First-principles data

pyrochlore Lu2O7V2
functional: HSE06
maximum on-site magnetic moment: 0.82 μB
magnetisation μ0M: 0.19 T
energy advantage of parallel spin alignment over the best alternative arrangement: 5 meV per magnetic atom
expt.: ordered moment 0.95 μB (powder, for V, 5 K, SQUID saturation moment per V), net moment 0.176 μB/atom (at 5 K, by magnetisation measurements, on a polycrystal)

orthorhombic B2Co8LuTh (Cmmm)
functional: r²SCAN
maximum on-site magnetic moment: 1.75 μB
magnetisation μ0M: 0.61 T
absolute spin polarisation at the Fermi level: 60 %
energy advantage of parallel spin alignment over the best alternative arrangement: 8 meV per magnetic atom

FeWCl6 (R3)
functional: r²SCAN+U+rVV10
maximum on-site magnetic moment: 3.98 μB
magnetisation μ0M: 0.00 T
energy advantage of parallel spin alignment over the best alternative arrangement: -191.8 meV per magnetic atom

triclinic AgCa2O8P2 (P-1)
functional: r²SCAN
maximum on-site magnetic moment: 0.44 μB
magnetisation μ0M: 0.00 T
energy advantage of parallel spin alignment over the best alternative arrangement: -43 meV per magnetic atom